Simulation summary

As measured, unstrained RhAl (CsCl type, Pm-3m) has a = 2.98 Å. As measured, unstrained RhAl (Pm-3m) has a density of 8.1 g/cm³ (X-ray). DFT-PBEsol gives B2 RhAl [Pm-3m] (-1% uniaxial strain along [111]) a length of lattice vector a of 2.967 Å, a mass density of 8.256 g/cm^3, a mean NN distance of 2.548 Å, a minimum distance from Rh to its nearest neighbors of 2.548 Å, a distance from rhodium to the furthest atom in its first coordination sphere of 2.577 Å and an average transverse strain of 0.261 %.

DFT-PBEsol gives CoAlO3 [R-3] a length of lattice vector a of 4.786 Å, a cell parameter along the c axis of 12.85 Å, a mass density of 5.233 g/cm^3, a mean NN distance of 1.863 Å and a mean bond length at the Co site for 6-fold coordination of 1.904 Å.

Experiment gives ScCuS2 (P3m1) a = 3.729, c = 6.099 Å (trigonal). DFT-PBEsol gives ScCuS2 [P3m1] a length of lattice vector a of 3.702 Å, a cell parameter along the c axis of 5.917 Å, a mass density of 4.081 g/cm^3 and a mean NN distance of 2.324 Å.

DFT-PBE predicts that ordered In₀.₅Ga₀.₅P [P3m1] (uniaxial strain ∥ [11̄00]: -3%) has a length of lattice vector a of 3.973 Å, a cell parameter along the c axis of 20.02 Å, a mass density of 4.401 g/cm^3, a mean NN distance of 2.438 Å, a minimum distance from Ga to its nearest neighbors of 2.374 Å and a distance from gallium to the furthest atom in its first coordination sphere of 2.448 Å.

Experiment gives GaN (wurtzite, P63mc) at ambient pressure a = 3.188, c = 5.183 Å and a density of 6.095 g/cm³ (300 K). DFT-PBEsol predicts that wurtzite GaN [P63mc] (at 12 GPa) has a length of lattice vector a of 3.124 Å, a cell parameter along the c axis of 5.092 Å, a mass density of 6.461 g/cm^3, a mean NN distance of 1.910 Å, a minimum distance from N to its nearest neighbors of 1.910 Å and a distance from nitrogen to the furthest atom in its first coordination sphere of 1.916 Å.

Experiment gives Ca (face-centered cubic, Fm-3m) at ambient pressure a = 5.582 Å (298 K). Experiment gives Ca (α, Fm-3m) at ambient pressure a density of 1.55 g/cm³ (300 K). DFT-PBEsol gives fcc calcium metal [Fm3̄m] (under 6 GPa pressure) a length of lattice vector a of 5.042 Å, a mass density of 2.077 g/cm^3, a mean NN distance of 3.565 Å, a minimum distance from Ca to its nearest neighbors of 3.565 Å, a distance from calcium to the furthest atom in its first coordination sphere of 3.565 Å and a ΔV/V0 of -21.09 %.

DFT-PBEsol gives HfMoN₂ [P6̄m2] a length of lattice vector a of 2.976 Å, a cell parameter along the c axis of 5.511 Å, a mass density of 11.88 g/cm^3 and a mean NN distance of 2.180 Å.

DFT-PBEsol predicts that AlBNP [P3m1] ((0001)-plane biaxial strain: +2.4%) has a length of lattice vector a of 3.231 Å, a cell parameter along the c axis of 5.266 Å, a mass density of 2.888 g/cm^3, a mean NN distance of 1.784 Å, a minimum distance from B to its nearest neighbors of 1.595 Å and a distance from boron to the furthest atom in its first coordination sphere of 1.595 Å.